| Compound | Symmetry | System | Theory | Remark | Highest phonon wavenumber at q = 0 (without LO–TO splitting) [cm⁻¹] | measured |
|---|---|---|---|---|---|---|
| ZrS3 | P2_1/m | -3% uniaxial strain along [010] | HSE06+D3(BJ) | without LO-TO splitting | 554 | unstrained ZrS3 (monoclinic ZrS3 type, P21/m): highest zone-centre phonon 527 cm⁻¹ (Raman spectroscopy) |